Simulation summary

Crystal	Symmetry	Case	Functional	Remark	Result	lab value
LuHgSeBr	Cmcm	-	r2SCAN+D4	or more	effective hole mass mh* along the direction of largest mass 50 m_0	-
cubic Sr₃CsGeCl₃	#221	-	r2SCAN meta-GGA	-	V/N 33.1 Å³/atom	-
orthorhombic CuTe	-	-	r2SCAN+rVV10	-	upper edge of the occupied d band -1.67 eV	-
trigonal ordered Mo₀.₅W₀.₅C	#164	-	DFT (PBEsol)	-	resistivity ρ at 300 K 24.2 μΩ·cm	-
Na2Pt9Tl8	P6/mmm	-	r2SCAN meta-GGA	-	ρ 14.46 g cm⁻³; atomization energy per atom 3.85 eV/atom; total DOS at the Fermi energy 0.24 per eV per atom	-
rhombohedral ordered Zr₀.₅Ti₀.₅Nb₃	#166	-	r2SCAN meta-GGA	-	formation energy from the elements 0.07 eV/atom	-
tetragonal La₂O₂Te	#139	temperature: 300, carriers: holes, doping: 19	r2SCAN's bands with HSE06's correction to the gap (with spin-orbit coupling)	-	calculated energy gap including spin-orbit interaction 2.57 eV	-
monoclinic BeMg₂Si₃N₆	#4	-	r2SCAN meta-GGA	-	ρ 3.19 g cm⁻³; atomization energy per atom 5.51 eV/atom	-
SrSi2	R-3m	-	PET-OMAD-S (machine-learned potential)	-	lowest zone-center optical phonon frequency (negative if imaginary) 130.3 cm^-1	-
CuAu-type GaCuTe₂	-	-	r2SCAN meta-GGA	-	formation energy from the elements -0.34 eV/atom	GaCuTe2 (I-42d): formation enthalpy = -168.2 kJ/mol, or -0.4358 eV/atom
cubic Nb₃ZrC₄	#221	-	DFT (PBEsol)	-	V/N 11.4 Å³/atom	-
monoclinic VKTeO₆	#11	-	r2SCAN+U	-	formation energy from the elements -1.77 eV/atom	-
tetragonal AgLiBaGeSe₄	#82	[001] axis strained uniaxially by +2%	HSE06@PBE	-	calculated min. direct gap 1.538 eV	-
monoclinic MoLiCl₄	#10	-	r2SCAN+rVV10	-	ρ 3.15 g cm⁻³; energy relative to competing phases 21 meV per atom; atomization energy per atom 3.68 eV/atom	-
monoclinic MnHfB₂O₆	#5	-	HSE06 hybrid DFT	-	Eg^HSE06 4.65 eV	-
rhombohedral Al₅Mo	#167	-	r2SCAN meta-GGA	-	ρ 4.22 g cm⁻³; energy relative to competing phases 8 meV per atom; atomization energy per atom 4.19 eV/atom; total DOS at the Fermi energy 0.23 per eV per atom	Al5Mo (phase not stated): density = 3.981 g/cm³ (X-ray)
β-tin Si	I41/amd	-	DFT (PBEsol)	-	bulk modulus B 115 GPa	Si (Fd-3m): bulk modulus = 98.8 GPa (isothermal)
tetragonal ordered PbZr₀.₅Ti₀.₅O₃	#99	-	r2SCAN+rVV10	-	V/N 13.6 Å³/atom	-
monoclinic ordered TiNiGe₀.₅Si₀.₅	#11	-	DFT (PBEsol)	-	calculated band gap 0.00 eV	-
CdPSe3	R-3	sheet, 1 layer	DFT-LDA	-	cleavage energy Ecl 0.18 J m-2	-
orthorhombic PbMg₂	#62	-	r2SCAN meta-GGA	-	magnetization M 0.00 μB per atom	-
B2 TiOs	Pm-3m	-	r2SCAN meta-GGA	-	ρ 13.53 g cm⁻³; energy relative to competing phases -279 meV per atom; atomization energy per atom 7.17 eV/atom; total DOS at the Fermi energy 0.17 per eV per atom	-
tetragonal KBF₄	#121	-	PBEsol, of the electrons alone, at long wavelengths	-	real part of the refractive index 1.320; refractive index anisotropy (Δn) 0.014	KBF4 (Pnma): size of the birefringence = 0.001; KBF4 (avogadrite, Pnma): refractive index = 1.3 (at 589 nm)
monoclinic KCl₂	#12	-	r2SCAN meta-GGA	-	calculated band gap 2.95 eV	-
RhIrBeSi	F-43m	-	DFT (PBEsol)	-	calculated band gap 0.00 eV	-
MnCl2	P-3m1	-	r2SCAN+U	-	largest atom-resolved magnetic moment 4.52 μB; Js 0.43 T; magnetic energy difference ΔE = E_other − EFM (lowest-energy other order) -21 meV per magnetic atom	-
SiC: 4H-SiC with 3 H added and 1 Si removed, in charge state +1, structure 7035e7	-	-	PBEsol	-	ΔE vs. initial structure -2.40 eV	-
tetragonal Sc₂RbF₇	#139	-	r2SCAN+rVV10	-	V/N 13.1 Å³/atom	-
monoclinic AlAu₆V₂C	#10	compare: mixture	RPBE	-	V_RPBE 16.02 Å³/atom; RPBE formation energy -0.231 eV/atom	-
hexagonal Cu₃Pt₂Na	#191	-	r2SCAN meta-GGA	-	V/N 15.4 Å³/atom	-
monoclinic ordered YGa₀.₅Al₀.₅N₂	#8	-	r2SCAN meta-GGA	-	V/N 14.5 Å³/atom	-
orthorhombic PbCl₂	-	-	PET-MAD-S 1.6 (machine-learned potential)	-	V/N 26.8 Å³/atom	volume = 25.91 Å³/atom (diffraction)